1. WRh3 (P63/mmc), temp. 600 K: r2SCAN meta-GGA (remark: metallic, and in good metals electrons carry most of the heat; by r2SCAN, their part is 34 W/(m K) at 300 K; the lattice part leaves out scattering by electrons, so may be too high) κL 6.8 W/mK, κL (isotopically pure) 6.9 W/mK, phonon thermal conductivity for a grain size of 100 nm 5.7 W/mK, lattice thermal diffusivity 2.4 mm²/s, isochoric volumetric heat capacity 2.90 MJ/(m³ K), Cv-weighted anharmonic phonon linewidth as % of frequency 1.2
2. FeB-type YNi (Pnma): r2SCAN meta-GGA unscreened free-electron (Drude) plasma energy 3.55 eV, lowest bare plasma energy over all polarisations 2.72 eV, lowest plasmon energy ħω_pl 8.36 eV, plasmonic figure of merit −ε′/ε″ at 633 nm 0.19, solar absorptance at zero transmittance 39 %, daylight transmission at 10 nm thickness 23 %
3. Sc4CuAu3 (R-3m): r2SCAN meta-GGA small-sphere absorption in water over the 400–700 nm range 26 μm²/μm³, small-sphere absorption in water over the 700–1350 nm range 9.1 μm²/μm³
4. Ho2SiO4Se (Pbcm), at 300 K: r2SCAN meta-GGA κL 2.8 W/mK, κL (isotopically pure) 2.9 W/mK, phonon thermal conductivity for a grain size of 100 nm 2.2 W/mK, lattice thermal diffusivity 1.2 mm²/s, isochoric volumetric heat capacity 2.27 MJ/(m³ K), Cv-weighted anharmonic phonon linewidth as % of frequency 1.7
5. Ba3Bi2O6 (I4/mmm), CB electrons: HSE06+SOC 600 K Seebeck coefficient when doped to 1e+18 carriers per cubic centimeter -670 μV/K, 600 K Seebeck coefficient when doped to 1e+19 carriers per cubic centimeter -472 μV/K, 600 K Seebeck coefficient when doped to 1e+20 carriers per cubic centimeter -274 μV/K, 600 K Seebeck coefficient when doped to 1e+21 carriers per cubic centimeter -80 μV/K
6. antifluorite beryllium carbide, P_C, under the most favorable growth conditions for the defect: r2SCAN with HSE06 band edges E_form (EF at midgap) 2.71 eV
7. BaMg4AgZn2 (R-3m): r2SCAN meta-GGA formation energy -0.09 eV/atom
8. C15 LaOs2 (Fd-3m): DFT (PBEsol) near-Fermi-level density of states (DOS, window half-width ≈ 0.2 eV) 1.254 states/eV per atom
9. Sr2Zn2O2TeSe (P3m1): r2SCAN shifted to the HSE06 gap refractive index at 589 nm (E ⊥ c) 2.46, index of refraction for c-polarized light (589 nm) 2.22
10. magnesium fluorosilicate (MgSiF6) (Fm-3m): HSE06 hybrid DFT calculated VBM–CBM gap 10.02 eV
11. Ba2MgBi2 (Cmc21), H_i, under the most favorable growth conditions for the defect: r2SCAN+rVV10 with HSE06 band edges E_form (EF at midgap) 1.07 eV
12. Y2PdAl6 (P-3m1): r2SCAN meta-GGA closest Pd–Al contact distance 2.56 Å, closest Y–Al contact distance 3.09 Å
13. LaSiP3 (P21/c), Se_P, site multiplicity 4, Wyckoff letter e, coordinates 0.32 0.71 0.74: r2SCAN with HSE06 band edges (remark: further charges may be stable) donor level (+/0) above Ev 1.25 eV, donor level (+/0) below Ec 0.02 eV
14. Hf2ZrRh3 (P-3m1): r2SCAN meta-GGA unsigned quadrupole coupling constant (QCC) of Zr 13.1 MHz, frequency of the uppermost Zr NQR line 3.92 MHz
15. Hf3Pt2Si3 (Cmcm): r2SCAN meta-GGA Hf 5d contribution to N(EF) in states per eV per Hf atom 0.58, Pt 5d contribution to N(EF) in states per eV per Pt atom 0.19, Si 3p contribution to N(EF) in states per eV per Si atom 0.13
16. LiHfSnS4 (Imma): r2SCAN meta-GGA bare plasma frequency ωpl 2.51 eV, root-mean-square Fermi velocity 4.62 ×10⁵ m/s, figure of merit ρ0λ 40.3 ×10⁻¹⁶ Ω m², smallest intraband plasma frequency 1.79 eV, highest plasma frequency ωp in any direction 3.22 eV, ρ0λ along the best axis 28.1 ×10⁻¹⁶ Ω m²
17. Co2Si(P2O7)2 (C2/c): r2SCAN+U mean Bader charge on cobalt atoms 1.51 e, mean Bader charge on silicon atoms 3.38 e, mean Bader charge on phosphorus atoms 3.90 e, mean Bader charge on oxygen atoms -1.57 e
18. tetragonal potassium hydrogen difluoride, Li_i, under the most favorable growth conditions for the defect: r2SCAN with HSE06 band edges defect formation energy ΔHD,q (q = +1, EF = EV) -3.47 eV, defect formation energy ΔHD,q (q = 0, EF = EV) 5.71 eV
19. BaYAuTeSe2 (Cmcm): r2SCAN+rVV10 (remark: elastically unstable) C44 -16.2 GPa, C55 22.0 GPa, C66 32.3 GPa
20. Th2TiWN6 (R3), spin-restricted: r2SCAN meta-GGA atomic volume 12.7 Å³/atom
21. FePdTeO6 (P42nm): PBEsol+U longitudinal e_max 0.48 C/m2, longitudinal d_max 4.5 pC/N, maximum shear piezoelectric coefficient d 6.7 pC/N, magnitude of the piezoelectric charge constant under hydrostatic pressure 2.1 pC/N, maximum g33 over all directions 25.2 mV m/N, maximum thickness-mode electromechanical coupling coefficient k_t² 0.4 %
22. CsTlPb2Cl6 (Amm2): r2SCAN+rVV10 shifted to the HSE06 gap direct absorption onset at α = 1 μm⁻¹ 3.30 eV, calculated excess of the optical onset over the energy gap 0.09 eV, direct absorption onset at α = 10 μm⁻¹ 3.98 eV, α_direct at λ = 589 nm 0.00 per μm, maximum theoretical PV efficiency for a 0.5-micrometer-thick absorber (direct absorption only) 2.2 %
23. diiron nitride (Fe2N) (P-1): r2SCAN meta-GGA C45 -2.0 GPa, C46 6.2 GPa, C56 10.8 GPa
24. K3Ac2PuSe6 (C2/m): HSE06 hybrid DFT calculated VBM–CBM gap 2.66 eV
25. Ba2GaWO6 (R-3m): HSE06 hybrid DFT calculated VBM–CBM gap 1.18 eV
26. Nb3W(PO4)6 (R3): r2SCAN+U total magnetic moment per atom 0.09 μB/atom
27. SrIn2S4 (Cccm), at 600 K: r2SCAN+rVV10 phonon frequency at which cumulative κ_lat reaches 50% of the total 35 1/cm, phonon frequency at which cumulative κ_lat reaches 90% of the total 123 1/cm
28. Rb4PaNp3Te8 (R-3m): r2SCAN+rVV10 DOS at the Fermi level 0.24 per eV per atom
29. VAl12 (Im-3): r2SCAN meta-GGA ε″ (interband, 0.5 eV) 111, ε″ (interband, 0.75 eV) 90, ε″ (interband, 1 eV) 87, ε″ (interband, 1.25 eV) 77, ε″ (interband, 1.5 eV) 62, ε″ (interband, 2 eV) 43
30. monoclinic gallium(III) selenide, [001] axis strained uniaxially by -1%: PET-MAD-S 1.6 (machine-learned potential) atomic volume 25.1 Å³/atom [measured: unstrained Ga2Se3 (Cc): volume 24.56 Å³/atom (diffraction)]
31. CaBeAsF (P4/nmm): r2SCAN meta-GGA calculated minimum direct energy gap 1.57 eV
32. Hf2Sb3Te (Cm): r2SCAN+rVV10 DOS at the Fermi level 0.38 per eV per atom